DFT results

Compound	Space group	Method	Result	measured
BaGeF6	R-3m	r²SCAN	average volume per atom 14 Å^3/atom	volume = 13.63 Å³/atom (diffraction)
TaNbMo2	Cmm2	PET-OMAD-S (machine-learned potential)	lowest ω_opt(Γ) (< 0 if imaginary) 88.39 cm⁻¹	-
CuCaSi	No. 187	linear response in PBEsol	electron-phonon coupling strength 0.67	-
GaYN2	No. 115	r²SCAN	calculated smallest direct gap 2.229 eV	-